Calculated properties

crystal & space group & method & remark & incompressibility [GPa] & measured \\
\hline
tetragonal ordered YSb₀.₈P₀.₂ & I4/mmm, #139 & r2SCAN+rVV10 & - & 69 & - \\
tetragonal In₃Y₂Ca & P4/mmm, #123 & r²SCAN & - & 52 & - \\
BeHg3S4 & P-43m & PET-MAD-S 1.6 (machine-learned potential) & - & 64 & - \\
cubic GaCuPdMg & F-43m, #216 & r²SCAN & - & 119 & - \\
trigonal Pd₂LaSrSb₂ & P-3m1, #164 & r2SCAN+rVV10 & - & 73 & - \\
tetragonal IrInS₃ & I4₁/amd, #141 & PBEsol & - & 81 & - \\
Sc3Ni4Sn2Si2 & Immm & r²SCAN & - & 125 & - \\
rhombohedral Sb₁₀S₃ & R-3m, #166 & r2SCAN+rVV10 & - & 39 & - \\
monoclinic BiNa₂SbSe₄ & P2₁/m, #11 & r²SCAN & - & 33 & - \\
rhombohedral GaZnYLaGeAsO₂ & R3m, #160 & r2SCAN+rVV10 & - & 93 & - \\
NaCl-type strontium selenide & - & BLYP & - & 38 & bulk modulus 45.2 GPa (powder) \\
Mg2Si & Fm-3m & r²SCAN & - & 58 & bulk modulus 55 GPa (Voigt average from measured stiffnesses) \\
orthorhombic SrHAsO₄·H₂O & Pbca, #61 & r²SCAN & - & 56 & - \\
tetragonal titanium monosilicide & P4/mmm, #123 & PET-OMAD-S (machine-learned potential) & doubtful: the cell is unstable against strain in DFT & 151 & - \\
cubic ZnRu₂Mo & Fm-3m, #225 & HSE06 & - & 275 & - \\
tetragonal In₅AuSc & P4/mmm, #123 & PET-OMAD-S (machine-learned potential) & - & 65 & - \\